DFT results

Mg₂SrAs₂ (P3̄m1, No. 164) was studied in PET-OMAD-S (machine-learned potential), where its S(298.15 K) equals 165.25 J/(mol K). wurtzite CdS was studied in PET-OMAD-S (machine-learned potential), where its lowest zone-center optical phonon frequency (negative if imaginary) equals 40.77 cm⁻¹, its average linear CTE at 300 K equals 3.767 ppm/°C, its average Grüneisen parameter at 300 K equals 0.437, its Cp at 300 K equals 46.42 J/(mol K) and its S(298.15 K) equals 73.04 J/(mol K). In the lab, it shows a linear thermal expansion coefficient of 4 10⁻⁶/K (wurtzite), a Grüneisen parameter of 0.61 (298 K), a heat capacity of 47.38 J/(mol K) (300 K, handbook value) and a standard entropy of 17 cal/(mol K) (298.16 K). Li2CuCoO4 (R-3m) was studied in harmonic phonons (r2SCAN+U, with PBEsol+U's Born charges), where its r2SCAN+U vibrational entropy S_vib at 298 K equals 112.8 J/(mol K), its min ωph(q) over cell-doubling q (r2SCAN+U, < 0 if imaginary) equals 58 cm⁻¹, its ratio of upper to lower edge of the lowest phonon band gap (r2SCAN+U, 1 if no gap) equals 1, its highest Γ-point phonon frequency without LO-TO splitting (r2SCAN+U) equals 644 cm⁻¹, its r2SCAN+U most negative phonon frequency (0 if no imaginary modes) equals 0 cm⁻¹ and its lowest ω_opt(Γ) (r2SCAN+U, < 0 if imaginary) equals 85 cm⁻¹. Within a learned potential, harmonic, at constant volume, on a structure that the potential relaxed and DFT didn't, GeIr₂Se₂S (P2₁, No. 4) (element: Ge) is found to have a MLIP harmonic CV(298 K) of 135.0 J/(mol K). CuBO₂ (I4̄2d, No. 122) was studied in PBEsol, harmonic, where its ω_upper/ω_lower for the first phonon band gap (PBEsol, 1 if none) equals 1, its E_ZPE from PBEsol phonons equals 91.1 meV per atom and its S_vib (298 K, PBEsol) equals 66.0 J/(mol K). shandite-type Pb₂Ni₃Se₂ was studied in DFT (PBEsol) (remark: doubtful: differences from other cells or methods may come from unequal k-meshes, smearings or other settings), where its average linear CTE at 300 K equals 19.22 ppm/°C, its CTE perpendicular to c at 300 K equals 17.79 ppm/°C, its linear expansion coefficient α∥c at 300 K equals 22.06 ppm/°C, its average Grüneisen parameter at 300 K equals 1.852, its Cp at 300 K equals 175.35 J/(mol K) and its S(298.15 K) equals 292.60 J/(mol K). Within PET-OMAD-S (machine-learned potential), argutite (GeO₂) is found to have a lowest zone-center optical phonon frequency (negative if imaginary) of 123.0 cm⁻¹, an average linear CTE at 300 K of 5.364 ppm/°C, a CTE perpendicular to c at 300 K of 6.915 ppm/°C, a linear expansion coefficient α∥c at 300 K of 2.263 ppm/°C, an average Grüneisen parameter at 300 K of 1.161 and a Cp at 300 K of 52.50 J/(mol K). When it is measured, the linear thermal expansion coefficient is 4.51 10⁻⁶/K (tetragonal, 300 K, directional average), the linear thermal expansion coefficient is 6.1 10⁻⁶/K (rutile, in the basal plane, 298 K), the linear thermal expansion coefficient is 1.7 10⁻⁶/K (rutile, along c, 298 K), the Grüneisen parameter is 1.166 (rutile, 293 K, thermal, from Hill average bulk modulus, ultrasonic pulse) and the heat capacity is 50.166 J/(mol K) (tetragonal, 298 K). Within a learned potential, quasi-harmonic to first order, at constant pressure, on a structure that the potential relaxed and DFT didn't, Zr₅CSb₃ (P6₃/mcm, No. 193) is found to have a Cp at 300 K (MLIP) of 208.8 J/(mol K).